First-principles data

DFT-HSE06 gives CaSnO3 (space group R-3) (-1% biaxial strain in the (0001) plane) a computed E_g (direct) of 5.228 eV.

HLE17 gives BaPbF6 (space group R-3) (+2.25% shear strain between [1-100] and [0001]) a computed E_g (direct) of 3.995 eV.

M06-2X gives C11H20N2O3 (space group P1) a computed E_g (direct) of 9.003 eV.

HISS+SOC gives Cd3PbS4 (space group Cm) a computed E_g (direct) of 2.910 eV.

DFT-HSE06 gives As2B3Sb (space group Imm2) (+2.4% isotropic strain within the (010) plane) a computed E_g (direct) of 2.011 eV.

DFT-PBEsol predicts that Li10Zn4O9 (space group P42/nmc) (+1.5% biaxial strain in the (001) plane, other dimensions held) has a computed E_g (direct) of 2.311 eV.

rev-vdW-DF2 predicts that a 2D form of S2SnZn (space group Cm) (3 monolayers) has a computed E_g (direct) of 2.006 eV.

DD-r²SCANH gives MgCN2 (space group R-3m) (-0.5% uniaxial strain along [0001]) a computed E_g (direct) of 7.214 eV.

DFT (LDA) predicts that SSc2Se2 (space group Immm) (remark: doubtful: the gap is so narrow that the bands may be crossed or inverted) has a computed E_g (direct) of 0.782 eV.

SCAN predicts that BaI6SrTl2 (space group R3) has a computed E_g (direct) of 3.888 eV.

rev-vdW-DF2 gives AgS2Sb (space group Pnma) a computed E_g (direct) of 1.272 eV. When AgS2Sb (miargyrite, monoclinic, Cc) is measured, the band gap is 1.72 eV (powder, diffuse reflectance spectroscopy).

HISS predicts that a sheet of SiC (space group R3m) (1 layer) has a computed E_g (direct) of 3.804 eV and a hole effective mass (harmonic mean over directions) of 0.480 m_e. Experiment gives bulk SiC (3C, F-43m) a smallest direct gap of 6.0 eV (298 K).

DFT (LDA) predicts that O3Sn2 (space group R-3) (+1.2% isotropic strain within the (0001) plane) has a computed E_g (direct) of 2.569 eV.

MS2 gives MgIn2Se4 (space group I-42m) a computed E_g (direct) of 1.509 eV.

PBEsol0 gives ordered Cd0.4Hg0.6Se (space group R3m) a computed E_g (direct) of 0.667 eV.